NaCl-type MgSe: calculated and measured properties

Density
- calculated, B3LYP: 4.07 g/cm³
- calculated, r2SCANh: 4.2 g/cm³
- calculated, DFT (r2SCAN): 4.186 g/cm³
- calculated, HSE06+D3: 4.42 g/cm³
- calculated, DFT-PBEsol: 4.243 g/cm³
- calculated, DFT (LDA): 4.37 g/cm³
- calculated, HSEsol: 4.28 g/cm³
- calculated, DFT-PBE: 4.113 g/cm³
- calculated, r2SCAN+D3(BJ): 4.274 g/cm³
- calculated, hybrid DFT (HSE06): 4.2 g/cm³
- calculated, r2SCAN+rVV10: 4.23 g/cm³
- measured: 4.21 g/cm³ (rock salt)

Melting point
- calculated, DFT (r2SCAN): 1748 K
- measured: 1560 K (rock salt)

Entropy at 300 K
- calculated, DFT (LDA): 65.04 J/(K mol MgSe)
- calculated, DFT-PBE: 68.14 J/(K mol MgSe)
- calculated, DFT (r2SCAN): 65.26 J/(K mol MgSe)
- calculated, PET-OMAD-S (machine-learned potential): 67.54 J/(K mol MgSe)
- calculated, DFT-PBEsol: 66.22 J/(K mol MgSe)
- measured: 62.76 J/(mol K) (standard entropy, rock salt, 298 K)

Formation energy
- calculated, DFT-PBE: -1.241 eV/atom
- calculated, hybrid DFT (HSE06): -1.402 eV/atom
- calculated, MACE-MPA-0 (machine-learned potential): -1.246 eV/atom
- calculated, DFT (LDA): -1.298 eV/atom
- calculated, vdW-DF: -1.366 eV/atom
- calculated, r2SCAN+rVV10: -1.473 eV/atom
- calculated, PET-OMAD-S (machine-learned potential): -1.266 eV/atom
- calculated, DFT-PBEsol: -1.265 eV/atom
- calculated, r2SCANh: -1.501 eV/atom
- calculated, revTPSS: -1.37 eV/atom
- calculated, the RPA on formation and cohesion (on r2SCAN's orbitals): -1.53 eV/atom
- calculated, rSCAN: -1.457 eV/atom
- calculated, DFT (r2SCAN): -1.462 eV/atom
- calculated, PET-OMat-S (machine-learned potential): -1.234 eV/atom
- measured: -293 kJ/mol, or -1.52 eV/atom (formation enthalpy, powder, tabulated experimental enthalpy)
- measured: -272 kJ/mol, or -1.41 eV/atom (formation enthalpy, NaCl type (B1), 298 K)
- measured: -272.3 kJ/mol, or -1.411 eV/atom (formation enthalpy, rocksalt, 298 K)

Lattice constant a
- calculated, DFT-PBEsol: 5.448 Å
- calculated, DFT (r2SCAN): 5.464 Å
- calculated, r2SCAN+D3(BJ): 5.435 Å
- calculated, hybrid DFT (HSE06): 5.456 Å
- calculated, DFT-PBE: 5.504 Å
- measured: 5.46 Å (rock salt, 300 K, X-ray diffraction)
- measured: 5.45 Å (rock-salt, 298 K)
- measured: 5.462 Å (rock salt)

Heat capacity at 300 K
- calculated, DFT (LDA): 48.02 J/(K mol MgSe)
- calculated, DFT-PBE: 48.7 J/(K mol MgSe)
- calculated, DFT-PBEsol: 48.24 J/(K mol MgSe)
- calculated, DFT (r2SCAN): 48.26 J/(K mol MgSe)
- calculated, r2SCAN, quasi-harmonic to first order, at constant pressure, with the electrons' part, if any: 48.4 J/(K mol MgSe)
- calculated, PET-OMAD-S (machine-learned potential): 48.76 J/(K mol MgSe)
- measured: 47.98 J/(mol K) (heat capacity, rock salt, 298 K)